[r²SCAN] Ag5VS4Br2 [Amm2, #38]: volume = 22.6 Å³/atom
[r²SCAN] ordered ScAs0.25P0.75 [Cmmm, #65]: resistivity at 300 K = 18.0 μΩ cm
[r2SCAN+U] Mn3OF5 [Cmmm, #65]: mean Bader basin volume (Mn) = 9.4 Å³, mean Bader basin volume (O) = 14.2 Å³, mean Bader basin volume (F) = 13.8 Å³
[DFT-LDA] CuAu-ordered CuAlSe2, ε_[110] = +0.8%, uniaxial: lowest optical phonon at the zone centre (negative if imaginary) = 53.23 cm⁻¹
[r²SCAN] Ag6SnF12 [R-3]: rms displacement at 298 K (Ag, c) = 0.134 Å, rms displacement at 298 K (Ag, perpendicular to c) = 0.145 Å, rms displacement at 298 K (Sn, c) = 0.108 Å, rms displacement at 298 K (Sn, perpendicular to c) = 0.115 Å, rms displacement at 298 K (F, c) = 0.180 Å, rms displacement at 298 K (F, perpendicular to c) = 0.179 Å
[r²SCAN] SbO(AsO4) [P2_12_12_1, #19]: refractive indices for light polarised (along a) = 1.803, refractive indices for light polarised (along b) = 1.748, refractive indices for light polarised (along c) = 1.759
[r²SCAN] KFePt3O8 [Cm, #8]: formation energy = -1.02 eV/atom
[r²SCAN] YPt2B2C (101) surface [I4/mmm, #139], terminated by a half-occupied layer of Y, with Pt beneath: work function = 3.07 eV
[r²SCAN] SmPdP [P6_3/mmc, #194]: wavelength (dip in reflectance) = 410 nm, reflectance (dip in reflectance) = 33 %
[r²SCAN] Ca3Zn3Te2O12 [Ia-3d]: bulk over shear modulus = 1.94, longitudinal sound speed = 6.31 km/s, transverse sound speed = 3.49 km/s, mean sound speed = 3.89 km/s, Debye temperature = 500 K, minimum lattice thermal conductivity = 1.4 W/(m K)
[r²SCAN] alpha-BiFeO3, -2% isotropic strain within the (10-10) plane: lowest optical phonon at the zone centre (negative if imaginary) = 77.83 cm⁻¹
[HSE] Ga2SeTe2 [Cm], Bi substituting for Te, 1 in 14: calculated widest gap near the Fermi level = 1.510 eV, calculated gap between filled and empty levels = 0.000 eV [experiment: undoped Ga2SeTe2 (defect zincblende, vacancies without long-range order, F-43m): band gap = 1.27 eV (optical transmission and reflectance)]
[r²SCAN] CeScNi2Ge2 [P-3m1, #164]: quadrupole coupling size (Ni) = 16.3 MHz, highest NQR line (Ni) = 8.13 MHz, field gradient Vzz (Ge) = 7.95 ×10²¹ V/m², field gradient's asymmetry (Ge) = 0.00, quadrupole coupling size (Ge) = 37.7 MHz, highest NQR line (Ge) = 6.28 MHz
[r²SCAN] Cr4Mn [I4/m, #87]: electrons per atom (filled shells, Cr 3d) = 5.0, band centre from the Fermi level (filled shells, Cr 3d) = -2.69 eV, electrons per atom (filled shells, Mn 3d) = 5.6, band centre from the Fermi level (filled shells, Mn 3d) = -3.53 eV
[r2SCAN+U] ScF3 [Pnma], no spin: density = 3.98 g/cm³ [experiment: ScF3 (ScF3(II), orthorhombic, Pnma): density = 4 g/cm³ (X-ray density, metastable phase made at 100 kbar)]
[r²SCAN] CaLaIr2Zn [Imm2, #44]: electrons per atom (filled shells, La 5d) = 2.4, band centre from the Fermi level (filled shells, La 5d) = -2.81 eV, electrons per atom (filled shells, La 4f) = 0.2, band centre from the Fermi level (filled shells, La 4f) = -1.93 eV, electrons per atom (filled shells, Ir 5d) = 8.3, band centre from the Fermi level (filled shells, Ir 5d) = -2.33 eV